Simulation summary

Formula; Space group; System; measured; Functional; Remark; Result
monoclinic AuSe (gold monoselenide); C2/c, no. 15; -; -; DFT-r2SCAN; -; DOS at the Fermi level 0.26 per eV per atom
La2AlWN5; Ima2; -; -; DFT-r2SCAN; -; computed energy band gap 1.18 eV
SrMnO3; Pm-3m; -; -; r²SCAN+U; -; "dNN(Mn–O) 1.90 angstrom; dNN(Sr–O) 2.69 angstrom"
rhombohedral SrBaTe2; R-3m, no. 166; -; -; r²SCAN+SOC; -; intrinsic electrical conductivity divided by the relaxation time at 900 K 0.00019 ×10¹⁸ per Ω m s
FrAcF4; P4/mmm; -; -; DFT-r2SCAN; -; "single-crystal elastic constant C11 99.7 GPa; single-crystal elastic constant C12 29.4 GPa; single-crystal elastic constant C13 28.6 GPa; single-crystal elastic constant C33 82.1 GPa; single-crystal elastic constant C44 17.7 GPa; single-crystal elastic constant C66 18.9 GPa"
tetragonal Ag6YSi2; P4/mmm, no. 123; -; -; DFT-r2SCAN; -; "nearest-neighbour spacing d(Si–Si) 2.28 angstrom; dNN(Ag–Si) 2.56 angstrom; nearest-neighbour spacing d(Ag–Ag) 2.92 angstrom; dNN(Y–Si) 3.14 angstrom"
Ruddlesden–Popper V2Sr3O7; -; -; -; LAK; -; computed energy band gap 0.00 eV
Fr3BAs2; C2/c; -; -; r²SCAN+rVV10; -; "dNN(B–As) 1.87 angstrom; dNN(Fr–B) 3.48 angstrom"
rhombohedral PbCdSe2O6; R-3, no. 148; -; -; DFT-r2SCAN; -; "Vzz at the O nucleus 12.8 ×10²¹ V/m²; (Vxx − Vyy)/Vzz at the O site 0.42; magnitude of CQ(O) 7.93 MHz; maximum oxygen nuclear quadrupole resonance (NQR) frequency 2.30 MHz"
orthorhombic InY3P; Pnma, no. 62; -; -; r²SCAN+rVV10; -; "single-crystal elastic constant C11 82.3 GPa; single-crystal elastic constant C12 50.7 GPa; single-crystal elastic constant C13 41.5 GPa; single-crystal elastic constant C22 109 GPa; single-crystal elastic constant C23 39.2 GPa; single-crystal elastic constant C33 130 GPa"
trigonal La2O2S (0001) on top of InSe (0001) [P63/mmc]; -; -; -; r²SCAN+rVV10 with HSE06 band edges; -; "valence band offset (film relative to the substrate) 0.186 eV; conduction band offset (film relative to the substrate) 3.15 eV"
trigonal PtTiS2Se2; P-3m1, no. 164; -; -; revTPSS; doubtful: it includes the strain energy of another functional's geometry; E_f -0.80 eV/atom
rutile osmium(IV) oxide; -; -; formation enthalpy -295.8 kJ/mol (298.15 K, solid-electrolyte emf with DSC heat capacity); revTPSS; -; E_f -0.80 eV/atom
trigonal IrNiAgF6; P-31c, no. 163; -; -; r²SCAN+U; -; "root-mean-square displacement of Ag along one axis at 0 K 0.045 angstrom; root-mean-square displacement of Ni along one axis at 0 K 0.044 angstrom; root-mean-square displacement of Ir along one axis at 0 K 0.033 angstrom; root-mean-square displacement of F along one axis at 0 K 0.065 angstrom"
orthorhombic SnGaSc4N; Cmcm, no. 63; -; -; DFT-r2SCAN; -; "average Bader volume per Sc atom 12.0 Å3; average Bader volume per Ga atom 35.7 Å3; average Bader volume per Sn atom 39.6 Å3; average Bader volume per N atom 13.9 Å3"
rhombohedral AcInNa2I6; R3, no. 146; -; -; r²SCAN+rVV10; -; "Vzz at the In nucleus 1.48 ×10²¹ V/m²; (Vxx − Vyy)/Vzz at the In site 0.00; magnitude of CQ(In) 27.6 MHz; maximum indium nuclear quadrupole resonance (NQR) frequency 4.60 MHz; Vzz at the Ac nucleus 2.15 ×10²¹ V/m²; (Vxx − Vyy)/Vzz at the Ac site 0.00"
tetragonal Al2Cu2PtIrZr2; P-4m2, no. 115; -; -; DFT-r2SCAN; -; E_f -0.75 eV/atom
orthorhombic BiAgCa2S4; Fmm2, no. 42; S-site F, 8c site (0, 0.25, 0.47), most favorable growth conditions for this defect; -; r²SCAN with HSE06 band edges; -; "formation energy at the VBM for charge state +1 0.63 eV; formation energy at the VBM for charge state 0 1.94 eV; formation energy at the VBM for charge state -1 3.53 eV"
cubic Ga2Ni6Pr3; Im-3m, no. 229; -; -; DFT-r2SCAN; -; E_f -0.40 eV/atom
monoclinic BaCa(CO3)2 (barium calcium carbonate); C2/c, no. 15; -; -; DFT-r2SCAN; -; average electron effective mass 2.50 m_e
triclinic AlInZnTeSe3; P1, no. 1; p-type carriers; -; HSE06+SOC; -; "Seebeck coefficient at 300 K and a carrier concentration of 1e+18 cm⁻³ 438 μV/K; Seebeck coefficient at 300 K and a carrier concentration of 1e+19 cm⁻³ 249 μV/K; Seebeck coefficient at 300 K and a carrier concentration of 1e+20 cm⁻³ 111 μV/K; Seebeck coefficient at 300 K and a carrier concentration of 1e+21 cm⁻³ 52 μV/K"
monoclinic Cd2Si2As3P; C2, no. 5; p-type carriers; -; r²SCAN+SOC; -; "Seebeck coefficient at 900 K and a carrier concentration of 1e+18 cm⁻³ 668 μV/K; Seebeck coefficient at 900 K and a carrier concentration of 1e+19 cm⁻³ 473 μV/K; Seebeck coefficient at 900 K and a carrier concentration of 1e+20 cm⁻³ 291 μV/K; Seebeck coefficient at 900 K and a carrier concentration of 1e+21 cm⁻³ 144 μV/K"
hexagonal Ru3VY2; P63/mmc, no. 194; -; -; DFT-r2SCAN; -; "optical dielectric constant (real part, 633 nm) -1.9; Im(ε) at 633 nm 32"
Sc2Ni3Al5; Cmc21; -; -; DFT-r2SCAN; -; "wavelength of the dip in reflectivity 400 nm; reflectance at the dip 46 %"